DFT results

At the DFT (PBEsol) level, B1 sodium hydride (NaH) (remark: doubtful) shows a coefficient of linear expansion at 300 K averaged over the three principal axes of 34.92 10⁻⁶/K, a Grüneisen parameter at 300 K of 1.222, a C$_p$(300 K) of 35.60 J/(mol K) and a third-law entropy at 298.15 K of 38.08 J/(mol K). In experiments on NaH (Fm-3m), the linear thermal expansion coefficient is 64 10⁻⁶/K (295 K, quoted from Handbook of Physical Quantities), the heat capacity is 36.4 J/(mol K) (298.15 K, evaluated compilation) and the standard entropy is 40 J/(mol K) (298.15 K, evaluated compilation).
According to r2SCAN, quasi-harmonic to first order, at constant pressure, with the electrons' part, if any, SrHgO$_2$ (space group R$\bar{3}$m, rhombohedral) has a r2SCAN isobaric heat capacity at 300 K of 86.0 J/(mol K).
At the r2SCAN+rVV10, harmonic, at constant volume level, Pa$_3$Co$_3$Sb$_4$ (space group I$\bar{4}$3d, cubic) (element: Sb) shows a C$_V$(298 K) from r2SCAN harmonic phonons of 239 J/(mol K).
At the a learned potential, quasi-harmonic to first order, at constant pressure, on a structure that the potential relaxed and DFT didn't level, BaCo$_6$Ni$_6$B$_6$ (space group R$\bar{3}$m, rhombohedral) shows a constant-pressure heat capacity at 300 K from a machine-learning potential of 393 J/(mol K).
According to DFT (PBEsol), hexagonal zinc telluride (ZnTe) (space group P6$_3$mc, hexagonal) (under 3 GPa) has a frequency of the lowest Γ-point optical mode (negative values denote imaginary frequencies) of 32.71 cm⁻¹, a coefficient of linear expansion at 300 K averaged over the three principal axes of 4.748 10⁻⁶/K, a CTE perpendicular to c at 300 K of 4.677 10⁻⁶/K, a linear thermal expansivity along c at 300 K of 4.889 10⁻⁶/K, a Grüneisen parameter at 300 K of 0.606 and a C$_p$(300 K) of 47.90 J/(mol K). Experiment gives ZnTe (cubic, F-43m) at ambient pressure a linear thermal expansion coefficient of 8.29 10⁻⁶/K (300 K), a linear thermal expansion coefficient of 8.4 10⁻⁶/K (single crystal), a linear thermal expansion coefficient of 8.19 10⁻⁶/K (283 K) and a heat capacity of 51 J/(mol K) (300 K). Experiment gives ZnTe (zincblende, F-43m) at ambient pressure a Grüneisen parameter of 0.07 (low-temperature limit, from thermal expansion).
According to PET-OMAD-S (machine-learned potential), SiGe (space group P-6m2) has a third-law entropy at 298.15 K of 53.08 J/(mol K).
At the PBEsol, quasi-harmonic to first order, at constant pressure, with the electrons' part, if any level, BaRh4Sb12 (space group Im-3) shows a C$_p$ at 300 K (PBEsol) of 418 J/(mol K).
According to PBEsol, quasi-harmonic to first order, at constant pressure, YAu$_2$Si$_2$ (space group I4/mmm, tetragonal) has a C$_p$ at 300 K (PBEsol) of 119.5 J/(mol K).
At the r2SCAN+rVV10, harmonic level, RbKPtP2 (space group Cmcm) (element: Rb) shows an upper-to-lower edge frequency ratio of the lowest phonon band gap (r2SCAN, 1 if no gap) of 1.11, a phonon zero-point energy computed with the r2SCAN functional of 29.2 meV per atom, a vib. entropy (298 K, r2SCAN) of 198.5 J/(mol K), a centroid of the Rb-projected phonon DOS calculated with r2SCAN of 67 cm⁻¹, a rubidium mean force constant ⟨F⟩ calculated with r2SCAN of 25 N/m and an RMS displacement of Rb along one axis at 0 K (r2SCAN) of 0.0573 Å.
According to PET-OMAD-S (machine-learned potential), ordered Hf$_{0.5}$Ti$_{0.5}$C (space group P4/mmm, tetragonal) has a coefficient of linear expansion at 300 K averaged over the three principal axes of 6.785 10⁻⁶/K, a Grüneisen parameter at 300 K of 1.829, a C$_p$(300 K) of 37.62 J/(mol K) and a third-law entropy at 298.15 K of 34.78 J/(mol K).
At the harmonic phonons (r2SCAN+U, with PBEsol+U's Born charges) level, CeMoBO$_6$ (space group P2$_1$/c, monoclinic) shows a S$_{vib}$ (298 K, r2SCAN+U) of 177.3 J/(mol K), a lowest phonon frequency at cell-doubling wave vectors (r2SCAN+U, negative if imaginary) of 38 cm⁻¹, an upper limit over lower limit of the lowest-frequency gap in the r2SCAN+U phonon spectrum (set to 1 without a gap) of 1.08, a r2SCAN+U maximum zone-center phonon frequency without the nonanalytic correction of 1450 cm⁻¹, a largest imaginary phonon frequency (r2SCAN+U, reported as negative, 0 if none) of 0 cm⁻¹ and a lowest ω$_{opt}$(Γ) (r2SCAN+U, < 0 if imaginary) of 55 cm⁻¹.
According to r2SCAN, harmonic, at constant volume, LuRh$_2$Ge$_2$ (space group I4/mmm, tetragonal) (element: Lu) has a C$_V$(298 K) from r2SCAN harmonic phonons of 117.5 J/(mol K).
According to r2SCAN+rVV10, harmonic, at constant volume, Nd$_3$Te$_4$ (space group I$\bar{4}$3d, cubic) has a C$_V$(298 K) from r2SCAN harmonic phonons of 171.5 J/(mol K).
According to DFT (PBEsol), collapsed tetragonal Ca122 (CaFe2As2) has a frequency of the lowest Γ-point optical mode (negative values denote imaginary frequencies) of 157.5 cm⁻¹, a coefficient of linear expansion at 300 K averaged over the three principal axes of 12.40 10⁻⁶/K, a Grüneisen parameter at 300 K of 1.533, a C$_p$(300 K) of 117.30 J/(mol K) and a third-law entropy at 298.15 K of 141.70 J/(mol K).
According to PET-OMAD-S (machine-learned potential), L12 scandium trialuminide (ScAl3) (space group Pm$\bar{3}$m, cubic) has a coefficient of linear expansion at 300 K averaged over the three principal axes of 14.95 10⁻⁶/K, a Grüneisen parameter at 300 K of 1.690, a C$_p$(300 K) of 91.32 J/(mol K) and a third-law entropy at 298.15 K of 95.64 J/(mol K). Measurements on ScAl3 (Pm-3m) find a linear thermal expansion coefficient of 16 10⁻⁶/K (polycrystal, 298 to 1173 K, push-rod dilatometry).
At the a learned potential, quasi-harmonic to first order, at constant pressure, on a structure that the potential relaxed and DFT didn't level, Zn17V6O32 (space group P-1) shows a constant-pressure heat capacity at 300 K from a machine-learning potential of 1089 J/(mol K).
At the PBEsol+DMFT at 600 K with a fixed double counting, paramagnetic level, LaCu3Ru4O12 (space group Im-3) (double counting: fixed, kelvin: 600) shows a DMFT-calculated electronic gap of the paramagnet of 0.0 eV, a DMFT mass enhancement of 1.8, a DMFT electronic specific heat coefficient per formula unit of 98.5 mJ/(mol K²), a largest PM-state long-lived site magnetic moment along one axis calculated with DMFT of 0.8 μ_B and a largest single-axis instantaneous local moment from dynamical mean-field theory of 1.66 μ_B. When LaCu3Ru4O12 (Im-3) is measured, the Sommerfeld coefficient is 137.6 mJ/(mol K²) (at a low temperature, from the specific heat, on a polycrystal).
At the PET-OMAD-S (machine-learned potential) level, stishovite (silica) (SiO2) shows a frequency of the lowest Γ-point optical mode (negative values denote imaginary frequencies) of 189.9 cm⁻¹, a coefficient of linear expansion at 300 K averaged over the three principal axes of 4.449 10⁻⁶/K, a CTE perpendicular to c at 300 K of 6.115 10⁻⁶/K, a linear thermal expansivity along c at 300 K of 1.118 10⁻⁶/K, a Grüneisen parameter at 300 K of 1.226 and a C$_p$(300 K) of 42.84 J/(mol K). In the lab, SiO2 (P42/mnm) shows a linear thermal expansion coefficient of 8 10⁻⁶/K (stishovite, along a, 291 to 773 K), a linear thermal expansion coefficient of 4.1 10⁻⁶/K (stishovite, along c, 298 to 673 K), a Grüneisen parameter of 1.2 (stishovite) and a heat capacity of 42.99 J/(mol K) (stishovite, 298 K).
At the PBEsol, quasi-harmonic to first order, at constant pressure, with the electrons' part, if any level, orthorhombic Ni4LaSrP4 (space group Cmmm, #65) shows a C$_p$ at 300 K (PBEsol) of 239 J/(mol K).
According to self-consistent phonons (a learned potential corrected by r2SCAN+rVV10, on DFT's structure as the potential relaxed it when warm), KScTe$_2$ (space group R$\bar{3}$m, rhombohedral) (temperature: 300) has a SCPH phonon entropy S$_{ph}$(300 K) from an ML potential with an r²SCAN correction of 162.8 J/(mol K) and a minimum T with no imaginary phonon modes (SCPH + r²SCAN-corrected MLIP) of 0.0 K.
According to PET-OMAD-S (machine-learned potential), BeCdZnTe$_3$ (space group P3m1, trigonal) has a third-law entropy at 298.15 K of 233.94 J/(mol K).
At the PBEsol, harmonic level, Na$_2$La$_2$Fe$_2$Cl$_3$ (space group P$\bar{3}$m1, trigonal) shows a PBEsol first phonon gap edge ratio (upper/lower, 1 if gapless) of 1, a zero-point vibrational energy calculated with PBEsol of 24.9 meV per atom and a PBEsol vibrational entropy S$_{vib}$ at 298 K of 344.7 J/(mol K).
At the r2SCAN, harmonic level, wurtzite-derived Zn$_2$PN$_3$ shows an upper-to-lower edge frequency ratio of the lowest phonon band gap (r2SCAN, 1 if no gap) of 1.12, a phonon zero-point energy computed with the r2SCAN functional of 86.9 meV per atom and a vib. entropy (298 K, r2SCAN) of 94.2 J/(mol K).
According to DFT-LDA, alpha-lithium oxide (Li2O) has a coefficient of linear expansion at 300 K averaged over the three principal axes of 17.32 10⁻⁶/K, a Grüneisen parameter at 300 K of 1.329, a C$_p$(300 K) of 51.60 J/(mol K) and a third-law entropy at 298.15 K of 33.57 J/(mol K). As measured, it has a linear thermal expansion coefficient of 33.6 10⁻⁶/K (300 to 1280 K, mean linear coefficient), a heat capacity of 54.1 J/(mol K) (298 K) and a standard entropy of 37.6 J/(mol K) (cubic, 298.15 K).